Calculations on GeZr2S3Se3 (#156) with rVV10 yield an atomic volume of 23.6 Å3/atom.
With r2SCAN+U, we obtain for Ba2MnV2O8(OH) (P21/m) an atomic volume of 13.7 Å3/atom. As measured, it has a volume of 13.60 Å³/atom (293 K, diffraction).
Calculations on Zn6PtO8 (#58) with HSE06 hybrid DFT yield an atomic volume of 11.6 Å3/atom.
Calculations on FeNi2B (#62) with r2SCAN meta-GGA yield an atomic volume of 9.5 Å3/atom.
Calculations on KGaH4 (#62) with r2SCAN meta-GGA yield an atomic volume of 14.8 Å3/atom. In experiments on it, the volume is 15.26 Å³/atom (diffraction).
Calculations on PdPt3Ge2 (Pmc21) with SOGGA yield an atomic volume of 15.1 Å3/atom.
With HSE06 hybrid DFT, we obtain for B19 TiPd (uniaxially strained by -2.4% along [100]) an atomic volume of 15.3 Å3/atom. Measurements on unstrained TiPd (Pm-3m) find a volume of 16.08 Å³/atom (diffraction).
With HSE06+D3, we obtain for CIF3 (#64) an atomic volume of 21.0 Å3/atom.
Calculations on Sc3Y2Ga2N7 (#160) (external pressure of 3 GPa) with GGA-PBEsol yield an atomic volume of 11.4 Å3/atom.
Calculations on C7H7NO (P21/c) with r2SCAN+rVV10 yield an atomic volume of 8.8 Å3/atom.
Calculations on LuMn2Sn2 (I4/mmm) (-3% biaxial strain in the (100) plane) with MACE-MPA-0 (machine-learned potential) (remark: not the ground state) yield an atomic volume of 19.9 Å3/atom.
With r2SCAN meta-GGA, we obtain for Y5Ni2Sb (#140) an atomic volume of 24.4 Å3/atom.
Calculations on YMn2B6 (#71) with r2SCAN meta-GGA yield an atomic volume of 9.1 Å3/atom.
Calculations on LiCdGaF6 (#163) with r2SCAN meta-GGA yield an atomic volume of 11.8 Å3/atom.
Calculations on CaCo2O3 (Cmmm) with GGA-PBEsol yield an atomic volume of 11.2 Å3/atom.
With MACE-MPA-0 (machine-learned potential), we obtain for NpCl3 (P63/m) an atomic volume of 25.9 Å3/atom. In the lab, it shows a volume of 25.36 Å³/atom (diffraction).